Simulation summary

When CoNa₂Ni₂O₆ (C2/m) is calculated with r2SCAN+U shifted to the HSE06 gap, the refractive index extrapolated to infinite wavelength is 2.34, the high-frequency dielectric constant is 5.47, the refractive index n (λ = 589 nm) is 2.59, the Δn (long-wavelength limit) is 0.615, the Δn at 589 nm is 0.882 and the direct-transition absorption onset at α = 1 × 10⁴ cm⁻¹ is 2.41 eV.

When LaO₆SrTaZn (P2₁) is calculated with a hybrid's calculation of manganese's light (HSE06 ΔSCF on r2SCAN+U's structure, scaled to measurement), the Mn²⁺ emission energy is 1.59 eV.

We ran HSE on the (010) surface of BeZn3SeTe3 (Cm) (6.2 Å film) and found that its theoretical band gap is 2.74 eV.

We ran HSE06 + spin-orbit coupling on hole transport in GaK₂NaP₂ (Ibam) and found that its thermopower at 300 K for a doping level of 1e+18 cm⁻³ is 659 uV/K, its thermopower at 300 K for a doping level of 1e+19 cm⁻³ is 461 uV/K, its thermopower at 300 K for a doping level of 1e+20 cm⁻³ is 271 uV/K and its thermopower at 300 K for a doping level of 1e+21 cm⁻³ is 116 uV/K.

When F₆MgPd (P3̄1c) is calculated with HSE, the theoretical Eg (direct) is 4.09 eV and the bandgap calculated with spin–orbit coupling (SOC) is 4.09 eV.

When K3Si(NO3)F6 (P63/mmc) is calculated with r²SCAN, the pressure coefficient of the highest-frequency mode is 5.0 cm-1/GPa, the Grüneisen parameter γi of the highest-wavenumber mode is 0.09, the minimum mode Grüneisen parameter γ_min (ω ≥ 50 cm-1) is 0.01 and the K0 is 26 GPa.

When N_{S} in GaPS₃Se (P1) (site 1a at 0.36 0.86 0.26) is calculated with r2SCAN with HSE06 band edges (remark: further charges may be stable), the zero-phonon line for electron capture in charge state 0 is 2.22 eV, the dFC (electron capture, initial charge state 0) is 0.58 eV, the mean phonon energy ħω for electron capture at q = 0 is 46 meV, the lower-bound Huang-Rhys factor for capture of an electron by the defect with charge 0 is 12.5, the classical CC-diagram barrier to nonradiative electron trapping by a defect of charge 0 is 1.15 eV and the emission peak energy for radiative electron capture in charge state 0 is 1.64 eV.

When CoMoTeO6 (P21212) is calculated with r2SCAN+U+rVV10, the a-axis electron effective mass is 0.98 m_0, the electron effective mass along [010] is 1.5 m_0 and the electron effective mass along [001] is 23 m_0.

We ran r2SCAN+U shifted to the HSE06 gap on MnO₈W₂Y (P1̄) and found that its theoretical optical absorption onset relative to Eg is 0.61 eV, its direct-transition absorption onset at α = 10 × 10⁴ cm⁻¹ is 4.01 eV, its linear absorption coefficient (direct transitions, 589 nm) is 1.3 per μm and its ideal solar cell efficiency for a 0.5 μm thick absorber with direct absorption only is 17.1 %.

We ran r²SCAN on Mg₂NOSc₆ (Fm3̄m) and found that its N_3d(EF) of Sc in states/(eV·Sc atom) is 0.62, its N_2p(EF) of O in states/(eV·O atom) is 0.010 and its N_2p(EF) of N in states/(eV·N atom) is 0.012.

When Ga₄HfTi₂ (Immm) (at 8 GPa) is calculated with HISS, the density of states N(E) averaged over approximately EF ± 0.2 eV is 0.306 states/eV per atom.

We ran r²SCAN on MoPt₈ (I4/mmm) and found that its magnetic moment is 0.00 μ_B/atom.

We ran r2SCAN+rVV10 shifted to the HSE06 gap on C₁₄H₉Cl₃N₂ (P1̄) and found that its direct-transition absorption onset at α = 1 × 10⁴ cm⁻¹ is 4.49 eV, its theoretical optical absorption onset relative to Eg is 0.09 eV, its direct-transition absorption onset at α = 10 × 10⁴ cm⁻¹ is 4.56 eV, its linear absorption coefficient (direct transitions, 589 nm) is 0.00 per μm and its ideal solar cell efficiency for a 0.5 μm thick absorber with direct absorption only is 0.0 %.

We ran r²SCAN on Ni₆PZn (R3̄m) and found that its absorption cross section per unit volume of a small sphere in water from 400 to 700 nm is 18 μm²/μm³ and its absorption cross section per unit volume of a small sphere in water from 700 to 1350 nm is 5.6 μm²/μm³.

We ran r²SCAN on Pd₂Si₂Th (I4/mmm) and found that its shear modulus is 68.3 GPa, its E is 179 GPa, its lateral contraction ratio ν is 0.31, its density ρ is 9.32 g/cm^3, its bulk modulus under hydrostatic loading is 154 GPa and its elastic anisotropy index Aᵁ is 0.24.

We ran r2SCAN+U on CaCrF₅ (Immm) and found that its distance to the convex hull is 23 meV atom⁻¹ and its density ρ is 3.06 g/cm^3.

When F_{O} in AgVO₃·H₂O (Pnma) (site 4c at 0.45 0.25 0.84) is calculated with r2SCAN+rVV10 with HSE06 band edges (remark: further charges may be stable), the zero-phonon line for electron capture in charge state +1 is 1.87 eV, the dFC (electron capture, initial charge state +1) is 0.74 eV, the mean phonon energy ħω for electron capture at q = +1 is 97 meV, the classical CC-diagram barrier to nonradiative electron trapping by a defect of charge +1 is 0.44 eV, the emission peak energy for radiative electron capture in charge state +1 is 1.13 eV and the emission linewidth at 300 K for electron capture by the +1 charge state is 0.64 eV.

We ran r2SCAN + spin-orbit coupling on hole transport in As₂O₇Ti (C2/c) and found that its thermopower at 900 K for a doping level of 1e+18 cm⁻³ is 805 uV/K, its thermopower at 900 K for a doping level of 1e+19 cm⁻³ is 606 uV/K, its thermopower at 900 K for a doping level of 1e+20 cm⁻³ is 408 uV/K and its thermopower at 900 K for a doping level of 1e+21 cm⁻³ is 212 uV/K.

We ran r²SCAN on BaGaN₃ThTi (Cmcm) and found that its volume is 18.1 Å³/atom.

When Ge₂Nb₃ (P4/mbm) is calculated with GGA-PBEsol, the bulk modulus is 192 GPa.

When V_{N} in N₃WY (P2₁/m) (site 2e at 0.56 0.25 0.66) is calculated with r2SCAN with HSE06 band edges (remark: further charges may be stable), the ZPL energy for hole capture by the +2 charge state is 1.48 eV, the reorganisation energy λ for hole capture by a centre of charge +2 is 0.81 eV, the average phonon energy for hole capture in charge state +2 is 48 meV, the Huang–Rhys factor (lower bound) for hole capture in the +2 charge state is 16.7, the classical barrier for nonradiative hole capture in charge state +2 is 0.14 eV and the emission peak energy for radiative hole capture in charge state +2 is 0.68 eV.

We ran r2SCAN+rVV10 on C2/m Gd3BiO3(001) on P63/mmc WSe2(0001) and found that its ideal work of separation is 0.714 J m⁻² and its minimum atom–atom distance between film and substrate is 2.99 Å.

When Ba2Ti6O11N2 (C2/m) is calculated with r²SCAN, the Ba 5p orbital occupancy per atom is 5.9, the band center ε_5p − E_VBM of occupied Ba states is -11.37 eV, the Ti 3d orbital occupancy per atom is 2.0, the band center ε_3d − E_VBM of occupied Ti states is -3.75 eV, the O 2p orbital occupancy per atom is 5.0 and the band center ε_2p − E_VBM of occupied O states is -3.25 eV.

We ran r²SCAN on AsCa₂F₁₃H₄ (P4₃22) and found that its conduction-band effective mass is 1.40 m_0.